Computed values

We ran PET-OMat-S (machine-learned potential) on HfTiFe4Al2 in P4/mmm (1 + 1 superlattice) and found that its volume is 13.0 Å³/atom.
We ran r²SCAN+D3(BJ) on AgBS2 in C2/c (-1% biaxial strain in the (001) plane) (remark: doubtful: it relaxed to a cell whose proportions differ from the given one's by over 8%) and found that its volume is 18.3 Å³/atom.
When monoclinic FeMgY4 in #12 is calculated with r2SCAN, the volume is 28.1 Å³/atom.
When tetragonal Re5V3 in #123 is calculated with r2SCAN, the volume is 14.0 Å³/atom.
In experiments on unstrained RuO2 (P42/mnm), the volume is 10.46 Å³/atom (diffraction). We ran PET-OMat-S (machine-learned potential) on rutile RuO2 (-0.75% biaxial strain parallel to (001)) and found that its volume is 10.5 Å³/atom.
We ran PET-OMat-S (machine-learned potential) on PdAuAgIn in I-4m2 and found that its volume is 17.9 Å³/atom.
When tetragonal ZnAuNi2 in #123 is calculated with r2SCAN, the volume is 12.8 Å³/atom.
When cubic LuN2 in #225 is calculated with r2SCAN, the volume is 12.8 Å³/atom.